DFT results

We ran mBEEF on rhombohedral F6MoRa (R-3m) (+1% (11-20) biaxial strain) and found that its largest spin moment on one atom is 1.737 μB. When a sheet of Ag2MoBr6 is calculated with HSE03, the largest spin moment on one atom is 1.757 μB. We ran SOGGA on orthorhombic Ag2Ce2O2STe (Imma) and found that its largest spin moment on one atom is 0.839 μB. When tetragonal NiO6Sr2Te (I4/m) is calculated with r²SCAN (remark: not the ground state), the largest spin moment on one atom is 1.696 μB. When cubic IrNiO6Sr2 (Fm-3m) is calculated with rMGGAC, the largest spin moment on one atom is 1.809 μB. We ran PBEsol on rhombohedral Ba2LaO6Ru (R-3) (remark: not the ground state; doubtful: differences from other cells or methods may come from unequal k-meshes, smearings or other settings) and found that its largest spin moment on one atom is 1.486 μB. Measurements on Ba2LaO6Ru (P-1) find an ordered moment of 1.96 μB (powder, for Ru, neutron diffraction). When Sr2Mn3Bi2O2 (I4/mmm) (spins alternating (100) planes) is calculated with HSE06, the largest spin moment on one atom is 4.450 μB. We ran HSE06 on monoclinic GeI4Mn (C2/m) and found that its largest spin moment on one atom is 4.695 μB. When Ba2DyNbO6 (Fm-3m) is calculated with AM05+U+SOC, the largest spin moment on one atom is 4.853 μB and the largest orbital moment on one atom, in size is 2.863 μB. We ran rev-vdW-DF2 on CuSn3Zn2O6 (Cmm2) and found that its largest spin moment on one atom is 0.518 μB. We ran HSE06+D3(BJ) on monoclinic C26H12Br4FeO2S12 (C2/c) (+1% (001) biaxial strain) and found that its largest spin moment on one atom is 3.989 μB. We ran v2-sregTM on cubic Fe6In2N (Fm-3m) and found that its largest spin moment on one atom is 2.041 μB. When rhombohedral AlCl6Ru (R-3m) (+1% uniaxial deformation along [0001]) is calculated with HSE06 (remark: not the ground state), the largest spin moment on one atom is 0.871 μB. When a (001)-cut slab of HfO8Ti2V (approximately 10 Å thick, indexed in the ordered unit cell, with Se on the outermost O sites) is calculated with HISS, the largest spin moment on one atom is 1.600 μB. When rhombohedral BiCa2O6Os (R-3) (-3% (0001) biaxial strain) is calculated with r²SCAN, the largest spin moment on one atom is 2.141 μB, the median energy of the optical transitions is 5.164 eV, the energy relative to the unstrained cell is 23.67 meV/atom and the mean in-plane stress, positive in tension is -9.012 GPa. When wolframite-type nickel molybdate (up-up-down spin configuration) is calculated with PBEsol+U, the largest spin moment on one atom is 1.707 μB. Experimentally, NiMoO4 (C2/m) has an ordered moment of 1.45 μB (for Ni, 1.5 K, neutron powder diffraction). When cubic Al7CoPd4 (Fd-3m) (widely separated impurity pair) is calculated with r²SCAN, the largest spin moment on one atom is 1.993 μB. When rhombohedral MnSe8W3 (R-3m) is calculated with HSE06, the largest spin moment on one atom is 3.887 μB. We ran MS-PBEl on In substituting for Ge in GeS2 (I-42d) (1 in 16) and found that its largest spin moment on one atom is 0.079 μB. We ran HSE06 on orthorhombic chromium ditelluride (Cmcm) and found that its largest spin moment on one atom is 3.285 μB. When trigonal MnO6PbW (P312) (spin spiral, turn angle 90°) is calculated with LDA+U, the largest spin moment on one atom is 2.665 μB and the energy relative to the parallel start is 0.557 meV per Mn atom. We ran r²SCAN on cubic quadruple perovskite Mn7O12Sr (-3% (001) biaxial strain, out-of-plane dimension fixed) and found that its largest spin moment on one atom is 3.858 μB, its energy relative to the unstrained cell is 31.09 meV/atom and its mean in-plane stress, positive in tension is -16.84 GPa. We ran HSEsol on tetragonal La2NiO6Sn (P4/mmm) (under an applied pressure of 6 GPa) and found that its largest spin moment on one atom is 1.701 μB. When tetragonal AgAlNi2O4 (I-42m) (-1.2% (110) biaxial strain) is calculated with HSE06, the largest spin moment on one atom is 1.742 μB, the energy relative to the unstrained cell is -125.6 meV/atom and the mean in-plane stress, positive in tension is 1.971 GPa. When orthorhombic MoSe4Sn (Imm2) (cell parameters taken from ZrSnSe4) is calculated with HSE06, the largest spin moment on one atom is 1.937 μB. We ran HISS on Cu6MoO8 (Pm-3) and found that its largest spin moment on one atom is 1.448 μB. When trigonal Ba3Fe2MgO9 (P-3m1) is calculated with PBEsol, the largest spin moment on one atom is 2.095 μB. We ran PBEsol+SOC on triclinic Br12NiTa2 (P-1) and found that its largest spin moment on one atom is 1.297 μB and its largest orbital moment on one atom, in size is 0.111 μB. We ran SCAN0 on monoclinic Ba2CuNiO4 (C2/m) (-2% (001) biaxial strain) and found that its largest spin moment on one atom is 0.670 μB. We ran PBEsol on trigonal CaF6InV (P312) (-2.25% uniaxial deformation along [0001]) (remark: doubtful: the cell isn't fully relaxed) and found that its largest spin moment on one atom is 1.607 μB, its energy relative to the unstrained cell is 0.799 meV/atom and its uniaxial stress, positive in tension is -0.556 GPa. We ran PBEsol on hexagonal cesium nickel trifluoride (P6_3/mmc) (magnetic ordering: ferromagnetic) and found that its largest spin moment on one atom is 1.642 μB. In experiments on CsNiF3 (P63/mmc), the ordered moment is 2.26 μB (for Ni, neutron diffraction). When a neutral I vacancy in MgHgI2 (P63/mmc) (32-atom cell) is calculated with TASK (remark: doubtful: the moment doesn't fit the electron count, so bands are partly filled on this k-mesh), the largest spin moment on one atom is 0.027 μB.